We ran r²SCAN on TiMnAl2 in Cmcm and found that its computed energy gap is 0.00 eV.

We ran TM on TiHfN2 in R-3m (at 8 GPa) and found that its electronic DOS in a window of about ±0.2 eV centered on the Fermi energy is 0.380 states/eV per atom and its ⟨v_F⟩ is 6.727 10⁵ m/s.

We ran r²SCAN on CaAg2Ge2 in I4/mmm and found that its ρ_calc is 6.54 g/cm³, its energy above the convex hull of competing phases is 14 meV atom⁻¹, its E_coh per atom is 3.44 eV atom⁻¹ and its DOS at E_F is 0.27 per eV per atom.

We ran TPSS on HfZrB2 in P4/mmm and found that its E_f is -0.43 eV atom⁻¹.

When LiBeSb in F-43m is calculated with r²SCAN, the ρ_calc is 4.17 g/cm³ and the E_coh per atom is 2.88 eV atom⁻¹.

When Na2HTeSO5F3 in P21/c is calculated with HSE, the computed energy gap is 5.57 eV.

When rhombohedral Sb (01-15)/orthorhombic SrCaSi (001), fit 2 is calculated with r²SCAN+rVV10 with HSE06 band edges (remark: this method failed a lab check: a barrier's change between two metals on one substrate), the Schottky barrier Φ_n is 0.450 eV and the Schottky barrier Φ_p is 0.391 eV.

When V2Fe3Zn in P4/mmm is calculated with r²SCAN, the L* value is 80, the redness (a*) is 1, the colour coordinate b* is 4 and the C* value in CIELAB color space is 4.

When Y2CoNi3Si4 in P-4m2 (biaxial ε_∥ = +1%, (100) plane) is calculated with r²SCAN, the electronic DOS in a window of about ±0.2 eV centered on the Fermi energy is 0.397 states/eV per atom, the near-E_F spin polarization is 12.88 % and the largest atomic spin magnetic moment is 0.850 μB.

When Y2Ti2O7 in Cmc21 is calculated with r²SCAN, the bulk modulus B_0 is 158 GPa. In the lab, Y2Ti2O7 (Fd-3m) shows a bulk modulus of 204 GPa (high-pressure X-ray diffraction).

When C3H6NSb in C2/c (at a pressure of 1 GPa) is calculated with r²SCAN+D3(BJ) (remark: without LO-TO splitting), the highest phonon wavenumber at q = 0 (without LO–TO splitting) is 3190 cm⁻¹.

When GdHS in P-6m2 is calculated with r²SCAN, the computed minimum direct energy gap is 2.77 eV.